Simulation summary

We ran r2SCAN meta-GGA on monoclinic Zr2V4Ga3C3 [#15] and found that its volume is 13.0 Å³/atom.
When tetragonal TiNi5Cu2 [#139] is calculated with MACE-MPA-0 (machine-learned potential), the volume is 11.7 Å³/atom.
We ran r2SCAN meta-GGA on hexagonal Ti6CP2 [#189] and found that its volume is 13.5 Å³/atom.
We ran r2SCAN meta-GGA on Cu11In9 [P2/m] and found that its volume is 16.6 Å³/atom.
Experimentally, SrSiO3 (C2/c) has a volume of 14.87 Å³/atom (293 K, diffraction). When SrSiO3 [Pm-3m] is calculated with DFT (PBEsol), the volume is 9.8 Å³/atom.
When Cr3Ni [Pm-3n] is calculated with DFT-LDA, the volume is 10.7 Å³/atom.
We ran r2SCAN meta-GGA on hexagonal Mg7Ga [#187] and found that its volume is 21.4 Å³/atom.
We ran r2SCAN meta-GGA on cubic VFeRuAl [#216] and found that its volume is 12.4 Å³/atom.
We ran PET-MAD-S 1.6 (machine-learned potential) on orthorhombic NbTa5Mo6 [#71] (9 GPa) and found that its volume is 16.0 Å³/atom.
Experimentally, unstrained K2Ga2As3 (P21/c) has a volume of 25.95 Å³/atom (diffraction). When monoclinic K2Ga2As3 [#14] (+2.25% [100] uniaxial strain) is calculated with HSE06 hybrid DFT, the volume is 26.8 Å³/atom.
When rhombohedral Sc4Ir2Au [#166] is calculated with r2SCAN meta-GGA, the volume is 19.2 Å³/atom.
When cubic ZnCu2 [#227] is calculated with HSE12s, the volume is 13.6 Å³/atom.
We ran PET-OMat-S (machine-learned potential) on monoclinic Cd2AuAg6Zn3 [#12] and found that its volume is 17.7 Å³/atom.
When Ca3AgHf3F20 [P63/m] is calculated with r2SCAN meta-GGA, the volume is 15.2 Å³/atom.
When orthorhombic TaPt [#51] is calculated with r2SCAN meta-GGA, the volume is 16.2 Å³/atom.
When orthorhombic La7SbAs5 [#63] is calculated with r2SCAN+rVV10, the volume is 31.1 Å³/atom.